Experimental results

## Ti3SnC2 (MAX phase, P63/mmc, Z = 2)
Lab-measured results
volume of the unit cell: 158.2 Å³, or 13.19 Å³ per atom

## (S8)3AsI3 (R3m, hexagonal axes, Z = 3, single crystal)
Lab-measured results
volume of the unit cell: 2370 Å³, or 28.22 Å³ per atom

## C6H15I2N (C2/m, Z = 4, 295 K, diffraction)
Lab-measured results
volume of the unit cell: 1125 Å³, or 11.72 Å³ per atom

## PrSi2Mo2C (P4/mmm, 6 atoms per cell, 295 K, diffraction)
Lab-measured results
volume of the unit cell: 96.05 Å³, or 16.01 Å³ per atom

## AuMnSb (C1_b half-Heusler, F-43m, Z = 4, 298 K)
Lab-measured results
volume of the unit cell: 259.3 Å³, or 21.61 Å³ per atom

## K2ZrSi3O9 (wadeite, P63/m, Z = 2)
Lab-measured results
volume of the unit cell: 418.5 Å³, or 13.95 Å³ per atom

## Co3B (Pnma, Z = 4, diffraction)
Lab-measured results
volume of the unit cell: 152.6 Å³, or 9.54 Å³ per atom

## C2H7N6I (Pna21, Z = 4, 200 K, diffraction)
Lab-measured results
volume of the unit cell: 802.4 Å³, or 12.54 Å³ per atom

## ZnAs2 (P21/c, Z = 8, diffraction)
Lab-measured results
volume of the unit cell: 559 Å³, or 23.29 Å³ per atom

## Nd2Pd3Ge5 (Ibam, Z = 4, single crystal, single-crystal X-ray diffraction)
Lab-measured results
volume of the unit cell: 749.6 Å³, or 18.74 Å³ per atom

## LuTe2 (Cu2Sb type, P4/nmm, 6 atoms per cell)
Lab-measured results
volume of the unit cell: 157 Å³, or 26.16 Å³ per atom

## Yb2Ti2O7 (Fd-3m, 88 atoms per cell, 293 K, diffraction)
Lab-measured results
volume of the unit cell: 1010 Å³, or 11.48 Å³ per atom